Calculated properties

NaCl-type CuH; r²SCAN; formation energy: 0.3 eV/atom [observed: CuH (P63mc): formation enthalpy = 5.1 kcal/mol (298 K)]
orthorhombic CsMgAlF6 (space group Imma); r²SCAN; formation energy: -3.8 eV/atom
cubic Cs2NiFe(CN)6 (space group Fm-3m); r2SCAN+rVV10; formation energy: -0.2 eV/atom
rhombohedral NaHfZrTe3 (space group R3m); PBEsol; formation energy: -0.9 eV/atom
rhombohedral ScCrF6 (space group R-3); r²SCAN; formation energy: -3.7 eV/atom
tetragonal AgIn2S4 (space group I4/mmm); PBE; formation energy: 0.1 eV/atom
orthorhombic GaAlSb2 (space group C222); PBEsol; formation energy: 0.0 eV/atom
hexagonal KBr (space group P63/mmc); r²SCAN; formation energy: -2.0 eV/atom [observed: KBr (Fm-3m): formation enthalpy = -392.1 kJ/mol (298 K, thermochemical tables)]